First-principles data

- Mo3P (I-42m): r2SCAN superconducting energy gap 1.9 meV, relative variation of the superconducting energy gap Δ 19 %, London magnetic penetration depth 100 nm, coherence length 14 nm, electronic heat capacity coefficient renormalised by electron-phonon coupling 14 mJ/(K² mol of formula units), density of states at the Fermi level for both spins 0.75 per eV per atom; vs expt.: Sommerfeld coefficient 10.32 mJ/(mol K²) (by heat capacity, on a polycrystal)
- AgAl4Te7 (Pmn2_1): r²SCAN+rVV10 energy above the ground-state hull 109 meV per atom, E_coh per atom 3.33 eV per atom, DOS(EF) 0.09 per eV per atom, Sommerfeld parameter γ from the bare DOS at EF 2.5 mJ/(mol K²), ρ_calc 4.38 g/cm³, formation energy per atom including spin-orbit coupling -0.347 eV per atom
- CaPt2GeSi (P4/nmm): r2SCAN energy above the ground-state hull 11 meV per atom, E_coh per atom 5.32 eV per atom, DOS(EF) 0.44 per eV per atom, Sommerfeld parameter γ from the bare DOS at EF 5.15 mJ/(mol K²), ρ_calc 9.77 g/cm³, formation energy per atom including spin-orbit coupling -0.906 eV per atom
- TaNiRuZn (F-43m): r2SCAN energy above the ground-state hull 83 meV per atom, E_coh per atom 5.38 eV per atom, DOS(EF) 0.67 per eV per atom, Sommerfeld parameter γ from the bare DOS at EF 6.28 mJ/(mol K²), ρ_calc 12.19 g/cm³, formation energy per atom including spin-orbit coupling -0.290 eV per atom
- WRu3 (P-6m2): r2SCAN S_vib(50 K) 8.8 J/(mol K), S_vib(100 K) 38.4 J/(mol K), S_vib(200 K) 92.0 J/(mol K), S_vib(298 K) 128.4 J/(mol K), S_vib(600 K) 196.0 J/(mol K), S_vib(1000 K) 246.4 J/(mol K)
- LaPd2PtSi (P4mm): r2SCAN energy above the ground-state hull 0.0 meV per atom, E_coh per atom 5.53 eV per atom, DOS(EF) 0.53 per eV per atom, Sommerfeld parameter γ from the bare DOS at EF 6.25 mJ/(mol K²), ρ_calc 10.12 g/cm³, formation energy per atom including spin-orbit coupling -1.014 eV per atom
- amorphous (Ga2O3)0.302(Bi2O3)0.286(TeO2)0.413: r²SCAN+rVV10 (remark: a learned potential made the glass) vibrational entropy at 300 K 2.96 k_B per atom, E_ZPE 60.3 meV per atom
- La3AgGeS7 (P6_3): r2SCAN molar heat capacity at constant volume at 50 K 83 J/(mol K), molar heat capacity at constant volume at 100 K 175 J/(mol K), molar heat capacity at constant volume at 200 K 252 J/(mol K), molar heat capacity at constant volume at 298 K 276 J/(mol K), molar heat capacity at constant volume at 600 K 293 J/(mol K), molar heat capacity at constant volume at 1000 K 298 J/(mol K)
- 2H-GaSb: r²SCAN+rVV10 S_vib(50 K) 12.2 J/(mol K), S_vib(100 K) 30.2 J/(mol K), S_vib(200 K) 58.0 J/(mol K), S_vib(298 K) 76.4 J/(mol K), S_vib(600 K) 110.2 J/(mol K), S_vib(1000 K) 135.6 J/(mol K); vs expt.: GaSb (zincblende, F-43m): standard entropy 75 J/(mol K) (298 K)
- PdRh2Te4 (C2/m): r2SCAN energy above the ground-state hull 19 meV per atom, E_coh per atom 3.86 eV per atom, DOS(EF) 0.46 per eV per atom, Sommerfeld parameter γ from the bare DOS at EF 7.56 mJ/(mol K²), ρ_calc 8.49 g/cm³, formation energy per atom including spin-orbit coupling -0.413 eV per atom
- CoNiAl6(11-20) (R3m), 4.1 Å thin film: PBEsol+DMFT Sommerfeld constant 71.832 mJ/(mol K²)
- TiTaN2 (P4/mmm): r2SCAN energy above the ground-state hull 154 meV per atom, E_coh per atom 7.05 eV per atom, DOS(EF) 0.42 per eV per atom, Sommerfeld parameter γ from the bare DOS at EF 3.96 mJ/(mol K²), ρ_calc 10.56 g/cm³, formation energy per atom including spin-orbit coupling -1.491 eV per atom